| Crystal | Symmetry | Case | Theory | Remark | Result | experimental value |
|---|---|---|---|---|---|---|
| Ta2WMoN4 | P3m1 | - | PBEsol+DMFT | - | Sommerfeld coefficient γ 5.968 mJ/(mol K²) | - |
| Hf3NbS8 | R-3m | - | r2SCAN+rVV10 | - | energy above the ground-state hull 52 meV per atom; cohesive energy Ec 5.90 eV/atom; D(EF) 0.18 per eV per atom; unrenormalized Sommerfeld coefficient γ0 5.2 mJ/(mol K²); D_calc 5.54 g/cm^3; DFT+SOC formation energy -1.607 eV/atom | - |
| Ni6Zn2C | Fm-3m | - | PBEsol+DMFT | - | Sommerfeld coefficient γ 3.357 mJ/(mol K²) | - |
| Zr3FeB7 | Cmcm | - | r2SCAN | - | energy above the ground-state hull 74 meV per atom; cohesive energy Ec 6.76 eV/atom; D(EF) 0.27 per eV per atom; unrenormalized Sommerfeld coefficient γ0 7.2 mJ/(mol K²); D_calc 6.12 g/cm^3 | - |
| Ca2Au4ZnSi3 | P-4m2 | - | r2SCAN | - | energy above the ground-state hull 6 meV per atom; cohesive energy Ec 3.85 eV/atom; D(EF) 0.37 per eV per atom; unrenormalized Sommerfeld coefficient γ0 8.6 mJ/(mol K²); D_calc 8.85 g/cm^3; DFT+SOC formation energy -0.548 eV/atom | - |
| LaPdSn3 | I4mm | - | r2SCAN | - | energy above the ground-state hull 52 meV per atom; cohesive energy Ec 4.21 eV/atom; D(EF) 0.25 per eV per atom; unrenormalized Sommerfeld coefficient γ0 2.90 mJ/(mol K²); D_calc 7.76 g/cm^3; DFT+SOC formation energy -0.645 eV/atom | - |
| In4Se3S2 | C2/m | element: In | a learned potential, harmonic, at constant volume, without any electrons' part, on a structure that the potential relaxed and DFT didn't | - | MLIP harmonic CV(298 K) 215.1 J/(mol K) | - |
| LaCu3Ge | Cmcm | - | r2SCAN | - | energy above the ground-state hull 96 meV per atom; cohesive energy Ec 4.25 eV/atom; D(EF) 0.43 per eV per atom; unrenormalized Sommerfeld coefficient γ0 5.05 mJ/(mol K²); D_calc 7.56 g/cm^3 | - |
| Mg2HgS3 | Fdd2 | - | a learned potential, harmonic, at constant volume, on a structure that the potential relaxed and DFT didn't | - | MLIP harmonic CV(298 K) 133.2 J/(mol K) | - |
| V6NiRh5 | Immm | - | r2SCAN | - | energy above the ground-state hull 35 meV per atom; cohesive energy Ec 5.36 eV/atom; D(EF) 0.75 per eV per atom; unrenormalized Sommerfeld coefficient γ0 21.2 mJ/(mol K²); D_calc 9.20 g/cm^3 | - |
| Zr6Ti12O | R-3m | - | r2SCAN | - | energy above the ground-state hull 70 meV per atom; cohesive energy Ec 5.16 eV/atom; D(EF) 0.88 per eV per atom; unrenormalized Sommerfeld coefficient γ0 39.3 mJ/(mol K²); D_calc 5.37 g/cm^3 | - |
| LaMg6In6 | Immm | - | r2SCAN | - | energy above the ground-state hull 16 meV per atom; cohesive energy Ec 2.46 eV/atom; D(EF) 0.32 per eV per atom; unrenormalized Sommerfeld coefficient γ0 9.9 mJ/(mol K²); D_calc 5.16 g/cm^3 | - |
| Co5Ge | P2/m | - | PBEsol+DMFT | - | Sommerfeld coefficient γ 68.58 mJ/(mol K²) | - |
| WCo2Ni | P4/mmm | - | PBEsol+DMFT | - | Sommerfeld coefficient γ 2.724 mJ/(mol K²) | - |
| YAgW2O8 | C2/m | - | r2SCAN | - | CV,m at 50 K 50 J/(mol K); CV,m at 100 K 109 J/(mol K); CV,m at 200 K 186 J/(mol K); CV,m at 298 K 227 J/(mol K); CV,m at 600 K 275 J/(mol K); CV,m at 1000 K 289 J/(mol K) | - |
| wurtzite ZnTe | - | - | r2SCAN+rVV10 | - | mean atomic volume Vat (T = 300 K) 28.36 Å^3/atom; density ρ at T = 300 K 5.65 g/cm^3; bulk modulus without zero-point or thermal effects 52 GPa; bulk modulus K at T = 0 K 51 GPa; bulk modulus K at T = 300 K 50 GPa; isobaric heat capacity at 300 K 48.4 J/(mol K) | volume = 27.59 Å³/atom (diffraction); ZnTe (F-43m): bulk modulus = 51 GPa, heat capacity = 49.79 J/(mol K) (298 K); ZnTe (cubic, F-43m): density = 5.72 g/cm³ (298 K) |
| ZrAu3 | Pmmn | - | r2SCAN | - | energy above the ground-state hull 0.0 meV per atom; cohesive energy Ec 4.54 eV/atom; D(EF) 0.49 per eV per atom; unrenormalized Sommerfeld coefficient γ0 4.68 mJ/(mol K²); D_calc 15.51 g/cm^3; DFT+SOC formation energy -0.575 eV/atom | - |
| LaCoNiP2 | I-4m2 | (100) surface, 3.8 Å film | PBEsol+DMFT | - | Sommerfeld coefficient γ 8.940 mJ/(mol K²) | - |
| Ta2VFe3 | R-3m | +4.5% biaxial strain in the (0001) plane, other dimensions held | PBEsol+DMFT | - | Sommerfeld coefficient γ 31.176 mJ/(mol K²) | - |
| Co4Ni | Immm | +0.8% biaxial strain in the (100) plane | PBEsol+DMFT | - | Sommerfeld coefficient γ 82.35 mJ/(mol K²) | - |
| Pt3AuB | C2/m | - | r2SCAN | - | energy above the ground-state hull 0.0 meV per atom; cohesive energy Ec 5.54 eV/atom; D(EF) 0.30 per eV per atom; unrenormalized Sommerfeld coefficient γ0 3.55 mJ/(mol K²); D_calc 18.12 g/cm^3; DFT+SOC formation energy -0.187 eV/atom | - |
| Ba2MgZn4Ga3 | P-4m2 | - | r2SCAN | - | energy above the ground-state hull 53 meV per atom; cohesive energy Ec 2.35 eV/atom; D(EF) 0.44 per eV per atom; unrenormalized Sommerfeld coefficient γ0 10.3 mJ/(mol K²); D_calc 5.64 g/cm^3 | - |
| SrLaCuGaO5 | Cm | - | r2SCAN | - | entropy of lattice vibrations at 50 K 16.2 J/(mol K); entropy of lattice vibrations at 100 K 60.3 J/(mol K); entropy of lattice vibrations at 200 K 146.7 J/(mol K); entropy of lattice vibrations at 298 K 215.1 J/(mol K); entropy of lattice vibrations at 600 K 355.5 J/(mol K); entropy of lattice vibrations at 1000 K 466.2 J/(mol K) | - |
| a-Fe68Ni12B12C8 (at.%) | - | - | r2SCAN | a learned potential made the glass | phonon entropy at 300 K 3.07 k_B per atom; zero-point energy (ZPE) 47.6 meV per atom | - |
| Na2CePaTe4 | P2/m | - | r2SCAN+rVV10 | - | energy above the ground-state hull 21 meV per atom; cohesive energy Ec 4.24 eV/atom; D(EF) 0.26 per eV per atom; unrenormalized Sommerfeld coefficient γ0 4.88 mJ/(mol K²); D_calc 5.89 g/cm^3; DFT+SOC formation energy -1.292 eV/atom | - |
| BaAuNiGa | R3m | - | PBEsol+DMFT | - | Sommerfeld coefficient γ 8.504 mJ/(mol K²) | - |
| Ti8C4Bi | C2/m | - | r2SCAN | - | energy above the ground-state hull 25 meV per atom; cohesive energy Ec 6.13 eV/atom; D(EF) 0.52 per eV per atom; unrenormalized Sommerfeld coefficient γ0 15.9 mJ/(mol K²); D_calc 5.89 g/cm^3; DFT+SOC formation energy -0.718 eV/atom | - |
| NbS2 | P63/mmc | - | PBEsol+DMFT | - | Sommerfeld coefficient γ 5.226 mJ/(mol K²) | NbS2 (phase not stated): Sommerfeld coefficient = 10.71 mJ/(mol K²) |
| Ti2MoCo6Al3 | P4/mmm | - | PBEsol+DMFT | - | Sommerfeld coefficient γ 40.22 mJ/(mol K²) | - |
| Sr2Ru2P2N | C2/m | - | r2SCAN | - | energy above the ground-state hull 84 meV per atom; cohesive energy Ec 4.88 eV/atom; D(EF) 0.43 per eV per atom; unrenormalized Sommerfeld coefficient γ0 7.07 mJ/(mol K²); D_calc 5.79 g/cm^3 | - |
| BaRh2GeAs | I4mm | -1.5% biaxial strain in the (001) plane | PBEsol+DMFT | - | Sommerfeld coefficient γ 5.495 mJ/(mol K²) | - |
| KZn4AsP2 | R-3m | - | r2SCAN | - | entropy of lattice vibrations at 50 K 41.6 J/(mol K); entropy of lattice vibrations at 100 K 112.0 J/(mol K); entropy of lattice vibrations at 200 K 219.2 J/(mol K); entropy of lattice vibrations at 298 K 291.2 J/(mol K); entropy of lattice vibrations at 600 K 425.6 J/(mol K); entropy of lattice vibrations at 1000 K 526.4 J/(mol K) | - |